Calculated properties

Task: estimate the r²SCAN+U result for rhombohedral Mn3Fe(PO4)6 [R3, #146].
Answer: E_above_hull 103 meV per atom, electronic DOS g(EF) 0.37 per eV per atom, γ_bare 29.9 mJ/(mol K²) and theoretical density 3.23 g cm⁻³

Q: What does r²SCAN give for CoGa2Al6 [Immm]?
A: The E_above_hull is 16 meV per atom, the E_coh is 3.71 eV/atom, the electronic DOS g(EF) is 0.20 per eV per atom, the γ_bare is 4.23 mJ/(mol K²) and the theoretical density is 3.92 g cm⁻³.

Q: What does r²SCAN give for amorphous Fe–Co–P alloy (59 at.% Fe, 21 at.% Co and 20 at.% P) (remark: a learned potential made the glass)?
A: The phonon entropy at 300 K is 3.38 k_B per atom and the E_ZPE is 40.2 meV per atom.

Task: estimate the r²SCAN result for hexagonal Zr4GaC2P [P-6m2, #187].
Answer: E_above_hull 51 meV per atom, E_coh 6.55 eV/atom, electronic DOS g(EF) 0.34 per eV per atom, γ_bare 6.48 mJ/(mol K²) and theoretical density 6.19 g cm⁻³

Task: estimate the r²SCAN result for La3Au8Ga3 [C2/m].
Answer: E_above_hull 23 meV per atom, E_coh 4.13 eV/atom, electronic DOS g(EF) 0.46 per eV per atom, γ_bare 15.3 mJ/(mol K²), theoretical density 12.35 g cm⁻³ and formation energy E_f calculated with spin–orbit coupling (SOC) -0.745 eV/atom

Q: What does r²SCAN give for ZnIn6Sn2 [C2/m]?
A: The E_above_hull is 87 meV per atom, the E_coh is 2.40 eV/atom, the electronic DOS g(EF) is 0.42 per eV per atom, the γ_bare is 9.00 mJ/(mol K²), the theoretical density is 7.18 g cm⁻³ and the formation energy E_f calculated with spin–orbit coupling (SOC) is 0.084 eV/atom.

Q: What does PBEsol+DMFT give for orthorhombic La2ZrTiGe2 [Immm, #71]?
A: The γ is 26.862 mJ/(mol K²).

Q: What does r²SCAN give for CoRhSi4 [P4/mmm]?
A: The mean linear thermal expansivity at 300 K is 8.446 ppm/°C, the macroscopic Grüneisen parameter at 300 K is 1.836, the Cp at 300 K is 131.04 J/(mol K) and the entropy S at T = 298.15 K is 134.58 J/(mol K).

Task: estimate the r²SCAN, harmonic, at constant volume result for cubic In2Cr3O12 [Ia-3d, #230].
Answer: harmonic heat capacity CV at 298 K (r2SCAN) 303 J/(mol K)

Q: What does PBEsol+DMFT give for cubic Ru4NiPd3P4 [P-43m, #215]?
A: The γ is 15.44 mJ/(mol K²).

Q: What does r²SCAN give for cubic HfTiNb2 [F-43m, #216]?
A: The E_above_hull is 79 meV per atom, the E_coh is 5.90 eV/atom, the electronic DOS g(EF) is 1.19 per eV per atom, the γ_bare is 11.24 mJ/(mol K²), the theoretical density is 9.02 g cm⁻³ and the formation energy E_f calculated with spin–orbit coupling (SOC) is 0.069 eV/atom.

Task: estimate the r²SCAN result for La6PtO12 [R-3].
Answer: vibrational entropy S_vib at T = 50 K 38 J/(mol K), vibrational entropy S_vib at T = 100 K 131 J/(mol K), vibrational entropy S_vib at T = 200 K 317 J/(mol K), vibrational entropy S_vib at T = 298 K 466 J/(mol K), vibrational entropy S_vib at T = 600 K 766 J/(mol K) and vibrational entropy S_vib at T = 1000 K 1001 J/(mol K)

Q: What does PBEsol+DMFT give for the (100) surface plane of tetragonal NbRh2Zn [I4/mmm, #139] (4.0 Å film)?
A: The γ is 12.540 mJ/(mol K²).

Task: estimate the r²SCAN+rVV10 result for In7AlAs8 [F-43m].
Answer: Cv (T = 50 K) 139 J/(mol K), Cv (T = 100 K) 261 J/(mol K), Cv (T = 200 K) 352 J/(mol K), Cv (T = 298 K) 376 J/(mol K), Cv (T = 600 K) 394 J/(mol K) and Cv (T = 1000 K) 397 J/(mol K)

Q: What does r²SCAN give for UIn3 [Pm-3m]?
A: The E_above_hull is 0.0 meV per atom, the E_coh is 3.47 eV/atom, the electronic DOS g(EF) is 0.46 per eV per atom, the γ_bare is 4.32 mJ/(mol K²), the theoretical density is 9.74 g cm⁻³ and the formation energy E_f calculated with spin–orbit coupling (SOC) is -0.303 eV/atom.
Experiment gives UIn3 (Pm-3m) a Sommerfeld coefficient of 50 mJ/(mol K²) and a formation enthalpy of -63.7 kJ/mol (AuCu3 type, 298 K, dynamic differential calorimetry).

Task: estimate the r²SCAN result for trigonal CePu2S3 [P-3m1, #164].
Answer: E_coh 5.45 eV/atom, electronic DOS g(EF) 0.52 per eV per atom, γ_bare 7.32 mJ/(mol K²), theoretical density 8.72 g cm⁻³ and formation energy E_f calculated with spin–orbit coupling (SOC) -2.192 eV/atom

Task: estimate the a learned potential, quasi-harmonic to first order, at constant pressure, without any electrons' part, on a structure that the potential relaxed and DFT didn't result for orthorhombic Zr4CoN2 [Cmcm, #63].
Answer: heat capacity at constant pressure at 300 K by a learned potential 150.5 J/(mol K)

Q: What does r²SCAN give for NaAu(SO4)2 [P21/c]?
A: The Cv (T = 50 K) is 50 J/(mol K), the Cv (T = 100 K) is 98 J/(mol K), the Cv (T = 200 K) is 158 J/(mol K), the Cv (T = 298 K) is 198 J/(mol K), the Cv (T = 600 K) is 258 J/(mol K) and the Cv (T = 1000 K) is 282 J/(mol K).

Q: What does r²SCAN give for hexagonal Gd2Co12P7 [P-6, #174]?
A: The E_above_hull is 0.0 meV per atom, the E_coh is 4.92 eV/atom, the electronic DOS g(EF) is 0.33 per eV per atom, the γ_bare is 16.2 mJ/(mol K²) and the theoretical density is 8.19 g cm⁻³.

Task: estimate the r²SCAN result for monoclinic Mg2Au8Sb [C2/m, #12].
Answer: E_above_hull 76 meV per atom, E_coh 3.27 eV/atom, electronic DOS g(EF) 0.30 per eV per atom, γ_bare 7.7 mJ/(mol K²), theoretical density 14.5 g cm⁻³ and formation energy E_f calculated with spin–orbit coupling (SOC) -0.231 eV/atom

Task: estimate the PBEsol+DMFT result for the (010) surface of CrMoAs2 [Pmc21] (6.2 Å film).
Answer: γ 6.808 mJ/(mol K²)

Task: estimate the PBEsol+DMFT result for orthorhombic NbRuRhCu [Pmmm, #47].
Answer: γ 12.660 mJ/(mol K²)

Q: What does r²SCAN+rVV10 give for orthorhombic C2H5Li2NO6S [Pna21, #33]?
A: The vibrational entropy S_vib at T = 50 K is 20 J/(mol K), the vibrational entropy S_vib at T = 100 K is 63 J/(mol K), the vibrational entropy S_vib at T = 200 K is 143 J/(mol K), the vibrational entropy S_vib at T = 298 K is 214 J/(mol K), the vibrational entropy S_vib at T = 600 K is 388 J/(mol K) and the vibrational entropy S_vib at T = 1000 K is 554 J/(mol K).

Q: What does r²SCAN give for tetragonal Bi2O2Te [I4/mmm, #139]?
A: The entropy S at T = 298.15 K is 185.30 J/(mol K).

Q: What does r²SCAN+rVV10 give for HgIBr3 [C2/m]?
A: The E_above_hull is 100 meV per atom, the E_coh is 1.58 eV/atom, the electronic DOS g(EF) is 0.11 per eV per atom, the γ_bare is 1.25 mJ/(mol K²), the theoretical density is 4.96 g cm⁻³ and the formation energy E_f calculated with spin–orbit coupling (SOC) is -0.257 eV/atom.

Task: estimate the r²SCAN result for antiperovskite Ti3TlC.
Answer: E_above_hull 15 meV per atom, E_coh 5.28 eV/atom, electronic DOS g(EF) 0.58 per eV per atom, γ_bare 6.85 mJ/(mol K²), theoretical density 7.83 g cm⁻³ and formation energy E_f calculated with spin–orbit coupling (SOC) -0.556 eV/atom

Task: estimate the r²SCAN result for orthorhombic YCo2Al [Pmma, #51].
Answer: E_above_hull 32 meV per atom, E_coh 4.59 eV/atom, electronic DOS g(EF) 0.64 per eV per atom, γ_bare 6.04 mJ/(mol K²) and theoretical density 5.79 g cm⁻³

Task: estimate the r²SCAN result for monoclinic Ag2PdF5 [C2/c, #15].
Answer: vibrational entropy S_vib at T = 50 K 37.6 J/(mol K), vibrational entropy S_vib at T = 100 K 97.6 J/(mol K), vibrational entropy S_vib at T = 200 K 192.8 J/(mol K), vibrational entropy S_vib at T = 298 K 260.0 J/(mol K), vibrational entropy S_vib at T = 600 K 391.2 J/(mol K) and vibrational entropy S_vib at T = 1000 K 491.2 J/(mol K)

Task: estimate the r²SCAN+rVV10 result for triclinic RhVSe4 [P-1, #2].
Answer: E_above_hull 103 meV per atom, E_coh 4.20 eV/atom, electronic DOS g(EF) 0.51 per eV per atom, γ_bare 7.20 mJ/(mol K²) and theoretical density 6.44 g cm⁻³

Task: estimate the r²SCAN result for Ni2IrSn4 [C2/m].
Answer: E_above_hull 44 meV per atom, E_coh 4.41 eV/atom, electronic DOS g(EF) 0.46 per eV per atom, γ_bare 7.49 mJ/(mol K²), theoretical density 10.02 g cm⁻³ and formation energy E_f calculated with spin–orbit coupling (SOC) -0.195 eV/atom

Task: estimate the PBEsol+DMFT result for orthorhombic Ca2LaPt2PdSn3 [Amm2, #38].
Answer: γ 11.016 mJ/(mol K²)

Q: What does r²SCAN give for triclinic Pt4Cu7 [P1, #1]?
A: The E_above_hull is 41 meV per atom, the E_coh is 4.67 eV/atom, the electronic DOS g(EF) is 0.41 per eV per atom, the γ_bare is 10.7 mJ/(mol K²), the theoretical density is 14.19 g cm⁻³ and the formation energy E_f calculated with spin–orbit coupling (SOC) is -0.121 eV/atom.